First-principles data

Measurements on KMnSb (P4/nmm) find an ordered moment of 4 μB (for Mn, 11 K, neutron powder diffraction). At the r2SCAN level, KMnSb (space group No. 129) shows a maximum local moment m_max of 4.27 Bohr magnetons, a magnetic polarization J of 0.00 T and an energy gain of the FM state over the most stable alternative spin configuration of -272 meV per magnetic atom.

As measured, Pb4Fe3O8Cl (P4/mmm) has an ordered moment of 3.94 μB (for Fe, at 10 K, by neutron diffraction, on a powder). According to r2SCAN+U, hematophanite (Pb₄Fe₃O₈Cl) has a maximum local moment m_max of 3.88 Bohr magnetons, a magnetic polarization J of 0.00 T and an energy gain of the FM state over the most stable alternative spin configuration of -262 meV per magnetic atom.

Experiment gives AgF2 (Pbca) an ordered moment of 0.7 μB (for Ag). At the r2SCAN level, AgF₂ (space group No. 92) shows a maximum local moment m_max of 0.51 Bohr magnetons, a magnetic polarization J of 0.00 T and an energy gain of the FM state over the most stable alternative spin configuration of -98.6 meV per magnetic atom.

According to r2SCAN, La₂Ni₂O₅ (space group No. 15) has a maximum local moment m_max of 1.53 Bohr magnetons, a magnetic polarization J of 0.00 T and an energy gain of the FM state over the most stable alternative spin configuration of -38 meV per magnetic atom.